DFT results

(102) ScAlAs2 surface in No. 122
functional: HSE06, with the vacuum from r2SCAN+rVV10
surface ionization energy (HSE06): 5.74 eV
depth of the HSE06 conduction band edge below the vacuum level at the most stable surface: 3.82 eV

(0001) PdHf2S6 surface in No. 164, against: water
functional: HSE06, with the vacuum from r2SCAN+rVV10
surface ionization energy (HSE06): 6.35 eV
depth of the HSE06 conduction band minimum below the vacuum level: 5.03 eV

UO2(SeO4) in No. 14, (001)-oriented surface
functional: HSE06, with the vacuum from r2SCAN+rVV10
surface ionization energy (HSE06): 9.76 eV
depth of the HSE06 conduction band edge below the vacuum level at the most stable surface: 5.17 eV

(001) WMoO6 surface in No. 2
functional: HSE06, with the vacuum from r2SCAN+rVV10
surface ionization energy (HSE06): 8.99 eV
depth of the HSE06 conduction band minimum below the vacuum level: 5.86 eV

(01-1) HgVO3 surface in No. 2
functional: HSE06, with the vacuum from r2SCAN+rVV10
surface ionization energy (HSE06): 8.00 eV
depth of the HSE06 conduction band edge below the vacuum level at the most stable surface: 5.26 eV

(001) Tl2ZnO2Cl4 surface in No. 12
functional: HSE06, with the vacuum from r2SCAN+rVV10
surface ionization energy (HSE06): 8.43 eV
depth of the HSE06 conduction band edge below the vacuum level at the most stable surface: 5.78 eV

SrCdSnS4 in I-4, (100) surface
functional: HSE06, with the vacuum from r2SCAN
surface ionization energy (HSE06): 6.96 eV
depth of the HSE06 conduction band minimum below the vacuum level: 4.33 eV

LiSbTeO6 in P312, (0001) surface
functional: HSE06, with the vacuum from r2SCAN+rVV10
surface ionization energy (HSE06): 9.00 eV
depth of the HSE06 conduction band edge below the vacuum level at the most stable surface: 5.03 eV

(010) TaNbO5 surface in No. 8
functional: HSE06, with the vacuum from r2SCAN+rVV10
surface ionization energy (HSE06): 7.69 eV
depth of the HSE06 conduction band edge below the vacuum level at the most stable surface: 4.05 eV

ilmenite-type ZnSnO3 in R-3, (11-20) surface
functional: HSE06, with the vacuum from r2SCAN+rVV10
surface ionization energy (HSE06): 8.92 eV
depth of the HSE06 conduction band minimum below the vacuum level: 5.52 eV

Zn2ZrTiN4 in Pm, (010) surface
functional: HSE06, with the vacuum from r2SCAN+rVV10
surface ionization energy (HSE06): 4.58 eV
depth of the HSE06 conduction band edge below the vacuum level at the most stable surface: 1.99 eV

(111) ZrPtGe surface in No. 216
functional: HSE06, with the vacuum from r2SCAN+rVV10
surface ionization energy (HSE06): 4.49 eV
depth of the HSE06 conduction band minimum below the vacuum level: 2.90 eV

(001) NaBiO3 surface in No. 12
functional: HSE06, with the vacuum from r2SCAN+rVV10
surface ionization energy (HSE06): 6.88 eV
depth of the HSE06 conduction band edge below the vacuum level at the most stable surface: 4.36 eV

(001) Ag2MgF4 surface in No. 139
functional: HSE06, with the vacuum from r2SCAN+rVV10
surface ionization energy (HSE06): 7.65 eV
depth of the HSE06 conduction band minimum below the vacuum level: 4.23 eV

(001) UTeO6 surface in No. 14
functional: HSE06, with the vacuum from r2SCAN+rVV10
surface ionization energy (HSE06): 9.68 eV
depth of the HSE06 conduction band edge below the vacuum level at the most stable surface: 6.32 eV

(110) TiO2 surface in No. 122, against: Si
functional: HSE06, with the vacuum from r2SCAN+rVV10
surface ionization energy (HSE06): 7.94 eV
depth of the HSE06 conduction band minimum below the vacuum level: 2.89 eV
measured: TiO2 (P42/mnm): surface ionisation energy 7.67 eV (single crystal, (110) face, UPS work function plus XPS valence-band edge); TiO2 (phase not stated): surface electron affinity 4.8 eV (single crystal, (110) face, derived from measured work function minus bulk Fermi level depth, UPS and conductivity)

tetrarooseveltite (BiAsO4), (101)-oriented surface
functional: HSE06, with the vacuum from r2SCAN+rVV10
surface ionization energy (HSE06): 7.03 eV
depth of the HSE06 conduction band minimum below the vacuum level: 2.62 eV